DFT results

Crystal & Space group & Case & Theory & Remark & Result & expt. \\
\hline
Ba$_{2}$Cu$_{2}$MnO$_{2}$Se$_{2}$ & I4/mmm & - & MS1 & doubtful: it includes the strain energy of another functional's geometry & energy of formation -1.5 eV/atom & - \\
Sr$_{5}$P$_{2}$ & C2/c & - & r²SCAN+rVV10 & - & electrons per atom (filled shells, P 3p) 4.9; band centre from the Fermi level (filled shells, P 3p) -2.62 eV & - \\
Si$_{5}$O(PO$_{4}$)$_{6}$ & R$\bar{3}$ & $\mathrm{S_{O}}$, frac. coords [0.02, 0.82, 0.41], Wyckoff symbol 18f & r²SCAN with HSE06 band edges & further charges may be stable & unpaired electrons (charge +1) 1; unpaired electrons (charge 0) 0.00 & - \\
tetragonal HoFe2Ge2 & I4/mmm & - & r²SCAN+rVV10 & 4f moments left out & largest atomic moment 2.74 μB; magnetisation 0.75 T; size of the spin polarisation at Fermi level 2 %; lead of parallel spins over the best other order 35 meV per magnetic atom & saturation moment per atom = 1.94 μB (along c, 2 K, SQUID magnetisation at 55 kOe) \\